First-principles data

CuMg2F6 [P42/mnm] by r2SCAN → highest lattice vibrational frequency 609 cm⁻¹, zone-center wavenumber νLO of the highest longitudinal mode 609 cm⁻¹
BaV(PO4)2 [C2/m] by r²SCAN+U → highest lattice vibrational frequency 1168 cm⁻¹, mean phonon frequency 477 cm⁻¹, Debye temperature from the mean phonon frequency 914 K, maximum phonon gap width Δω_max 208 cm⁻¹, zero-point energy 88.6 meV per atom, specific heat cv at 298 K 0.524 J/(g K)
In [I4/mmm] by r2SCAN → highest lattice vibrational frequency 113 cm⁻¹, mean phonon frequency 60 cm⁻¹, Debye temperature from the mean phonon frequency 115 K, maximum phonon gap width Δω_max 0 cm⁻¹, zero-point energy 11.1 meV per atom, specific heat cv at 298 K 0.215 J/(g K); vs observed: Debye temperature = 108 K (compiled low-temperature limit)
Zn2FeSbO6 [R3] by r²SCAN+U → highest lattice vibrational frequency 715 cm⁻¹, zone-center wavenumber νLO of the highest longitudinal mode 706 cm⁻¹, mean phonon frequency 351 cm⁻¹, Debye temperature from the mean phonon frequency 673 K, maximum phonon gap width Δω_max 39 cm⁻¹, zero-point energy 65.3 meV per atom
C5H8F4N2O [C2/c] by r²SCAN+rVV10 → highest lattice vibrational frequency 3106 cm⁻¹, mean phonon frequency 1049 cm⁻¹, Debye temperature from the mean phonon frequency 2013 K, maximum phonon gap width Δω_max 1518 cm⁻¹, zero-point energy 195.2 meV per atom, specific heat cv at 298 K 1.07 J/(g K)
hexagonal YGaO3 [P63cm] by r2SCAN → highest lattice vibrational frequency 729 cm⁻¹, zone-center wavenumber νLO of the highest longitudinal mode 729 cm⁻¹, mean phonon frequency 348 cm⁻¹, Debye temperature from the mean phonon frequency 668 K, maximum phonon gap width Δω_max 8 cm⁻¹, zero-point energy 64.8 meV per atom
As2Te2Se [R-3m] by r²SCAN+rVV10 → highest lattice vibrational frequency 224 cm⁻¹, mean phonon frequency 106 cm⁻¹, Debye temperature from the mean phonon frequency 204 K, maximum phonon gap width Δω_max 0 cm⁻¹, zero-point energy 19.8 meV per atom, specific heat cv at 298 K 0.251 J/(g K)
LaPdGe2 [Cmcm] by r2SCAN → highest lattice vibrational frequency 232 cm⁻¹, mean phonon frequency 132 cm⁻¹, Debye temperature from the mean phonon frequency 253 K, maximum phonon gap width Δω_max 0 cm⁻¹, zero-point energy 24.5 meV per atom, specific heat cv at 298 K 0.246 J/(g K)
KF [Fm-3m] by r2SCAN → highest lattice vibrational frequency 324 cm⁻¹, zone-center wavenumber νLO of the highest longitudinal mode 324 cm⁻¹, mean phonon frequency 166 cm⁻¹, Debye temperature from the mean phonon frequency 318 K, maximum phonon gap width Δω_max 0 cm⁻¹, zero-point energy 30.9 meV per atom; vs observed: zone-centre LO phonon = 334 cm⁻¹ (rock salt), Debye temperature = 333 K (rocksalt, calorimetric, low-temperature limit)
Na6O(SO4)2 [Fm-3m] by r2SCAN → highest lattice vibrational frequency 1202 cm⁻¹, zone-center wavenumber νLO of the highest longitudinal mode 1191 cm⁻¹, mean phonon frequency 404 cm⁻¹, Debye temperature from the mean phonon frequency 776 K, maximum phonon gap width Δω_max 355 cm⁻¹, zero-point energy 75.2 meV per atom
Mg(NO3)2 [Pa-3] by r2SCAN → highest lattice vibrational frequency 1515 cm⁻¹, zone-center wavenumber νLO of the highest longitudinal mode 1511 cm⁻¹, mean phonon frequency 580 cm⁻¹, Debye temperature from the mean phonon frequency 1113 K, maximum phonon gap width Δω_max 361 cm⁻¹, zero-point energy 107.9 meV per atom
Sc4In2O9 [P-3c1] by r2SCAN → highest lattice vibrational frequency 692 cm⁻¹, zone-center wavenumber νLO of the highest longitudinal mode 692 cm⁻¹, mean phonon frequency 352 cm⁻¹, Debye temperature from the mean phonon frequency 675 K, maximum phonon gap width Δω_max 0 cm⁻¹, zero-point energy 65.4 meV per atom
BaV2SiO8 [P-3] by r2SCAN → highest lattice vibrational frequency 1041 cm⁻¹, zone-center wavenumber νLO of the highest longitudinal mode 1009 cm⁻¹, mean phonon frequency 429 cm⁻¹, Debye temperature from the mean phonon frequency 823 K, maximum phonon gap width Δω_max 115 cm⁻¹, zero-point energy 79.8 meV per atom
BaLaCuTe2Se [Cmcm] by r²SCAN+rVV10 → highest lattice vibrational frequency 205 cm⁻¹, zone-center wavenumber νLO of the highest longitudinal mode 205 cm⁻¹, mean phonon frequency 102 cm⁻¹, Debye temperature from the mean phonon frequency 195 K, maximum phonon gap width Δω_max 0 cm⁻¹, zero-point energy 18.9 meV per atom
monoclinic Gd2O3 by r2SCAN → highest lattice vibrational frequency 600 cm⁻¹, zone-center wavenumber νLO of the highest longitudinal mode 593 cm⁻¹, mean phonon frequency 282 cm⁻¹, Debye temperature from the mean phonon frequency 540 K, maximum phonon gap width Δω_max 0 cm⁻¹, zero-point energy 52.4 meV per atom; vs observed: Debye temperature = 362 K (polycrystal, from elastic constants, sonic resonance)
reidite (ZrSiO4) [I41/a] by r2SCAN → highest lattice vibrational frequency 1022 cm⁻¹, zone-center wavenumber νLO of the highest longitudinal mode 1022 cm⁻¹, mean phonon frequency 479 cm⁻¹, Debye temperature from the mean phonon frequency 919 K, maximum phonon gap width Δω_max 108 cm⁻¹, zero-point energy 89.1 meV per atom; vs observed: ZrSiO4 (zircon, metamict): Debye temperature = 607.5 K (single crystal, 298 K, from elastic constants, metamict (radiation-damaged), another sample, Hill average, ultrasonic pulse)
Ac2NI2Cl [Ibam] by r²SCAN+rVV10 → highest lattice vibrational frequency 518 cm⁻¹, mean phonon frequency 155 cm⁻¹, Debye temperature from the mean phonon frequency 296 K, maximum phonon gap width Δω_max 80 cm⁻¹, zero-point energy 28.7 meV per atom, specific heat cv at 298 K 0.184 J/(g K)
Ag3CrSe4 [P-43m] by r²SCAN+rVV10 → highest lattice vibrational frequency 287 cm⁻¹, mean phonon frequency 133 cm⁻¹, Debye temperature from the mean phonon frequency 254 K, maximum phonon gap width Δω_max 83 cm⁻¹, zero-point energy 24.7 meV per atom, specific heat cv at 298 K 0.276 J/(g K)
Mg2AlTaN4 [Pmn21] by r2SCAN → highest lattice vibrational frequency 876 cm⁻¹, zone-center wavenumber νLO of the highest longitudinal mode 876 cm⁻¹, mean phonon frequency 441 cm⁻¹, Debye temperature from the mean phonon frequency 847 K, maximum phonon gap width Δω_max 22 cm⁻¹, zero-point energy 82.1 meV per atom
BaMg4Ge3 [P4/mmm] by r2SCAN (remark: may be too low, without LO-TO splitting) → highest lattice vibrational frequency 311 cm⁻¹
epsilon-Cu3Sn [Pmmn] by r2SCAN → highest lattice vibrational frequency 219 cm⁻¹, mean phonon frequency 132 cm⁻¹, Debye temperature from the mean phonon frequency 254 K, maximum phonon gap width Δω_max 0 cm⁻¹, zero-point energy 24.6 meV per atom, specific heat cv at 298 K 0.311 J/(g K)
Cu2GeF6 [P42/mnm] by r2SCAN (remark: has imaginary modes; may be too low, without LO-TO splitting) → highest lattice vibrational frequency 585 cm⁻¹
HfH2Te [R3m] by r2SCAN → highest lattice vibrational frequency 1321 cm⁻¹, zone-center wavenumber νLO of the highest longitudinal mode 1274 cm⁻¹, mean phonon frequency 540 cm⁻¹, Debye temperature from the mean phonon frequency 1036 K, maximum phonon gap width Δω_max 279 cm⁻¹, zero-point energy 100.4 meV per atom
Sr6TiRu2O12 [C2/m] by r2SCAN (remark: may be too low, without LO-TO splitting) → highest lattice vibrational frequency 819 cm⁻¹
Ni3Mo2O8(TeO3) [C2/m] by r²SCAN+U → highest lattice vibrational frequency 988 cm⁻¹, zone-center wavenumber νLO of the highest longitudinal mode 981 cm⁻¹, mean phonon frequency 378 cm⁻¹, Debye temperature from the mean phonon frequency 724 K, maximum phonon gap width Δω_max 89 cm⁻¹, zero-point energy 70.2 meV per atom
VS2F5 [P1] by r²SCAN+U+rVV10 (remark: has imaginary modes; may be too low, without LO-TO splitting) → highest lattice vibrational frequency 785 cm⁻¹
La2SnO2S3 [Pnma] by r2SCAN → highest lattice vibrational frequency 519 cm⁻¹, mean phonon frequency 223 cm⁻¹, Debye temperature from the mean phonon frequency 428 K, maximum phonon gap width Δω_max 48 cm⁻¹, zero-point energy 41.5 meV per atom, specific heat cv at 298 K 0.338 J/(g K)
BaCoN3 [C2/m] by r2SCAN → highest lattice vibrational frequency 1919 cm⁻¹, mean phonon frequency 398 cm⁻¹, Debye temperature from the mean phonon frequency 763 K, maximum phonon gap width Δω_max 1050 cm⁻¹, zero-point energy 74.0 meV per atom, specific heat cv at 298 K 0.397 J/(g K)
MgGa2Se4 [R-3m] by r²SCAN+rVV10 → highest lattice vibrational frequency 338 cm⁻¹, zone-center wavenumber νLO of the highest longitudinal mode 338 cm⁻¹, mean phonon frequency 168 cm⁻¹, Debye temperature from the mean phonon frequency 323 K, maximum phonon gap width Δω_max 12 cm⁻¹, zero-point energy 31.3 meV per atom
Ag3BiTe4 [C2/m] by r²SCAN+rVV10 (remark: has imaginary modes) → highest lattice vibrational frequency 164 cm⁻¹
RbYTe2 [P63/mmc] by r²SCAN+rVV10 → highest lattice vibrational frequency 195 cm⁻¹, mean phonon frequency 98 cm⁻¹, Debye temperature from the mean phonon frequency 189 K, maximum phonon gap width Δω_max 0 cm⁻¹, zero-point energy 18.3 meV per atom, specific heat cv at 298 K 0.227 J/(g K)
SrMgTe2 [Pnma] by r²SCAN+rVV10 → highest lattice vibrational frequency 309 cm⁻¹, mean phonon frequency 122 cm⁻¹, Debye temperature from the mean phonon frequency 234 K, maximum phonon gap width Δω_max 13 cm⁻¹, zero-point energy 22.7 meV per atom, specific heat cv at 298 K 0.262 J/(g K)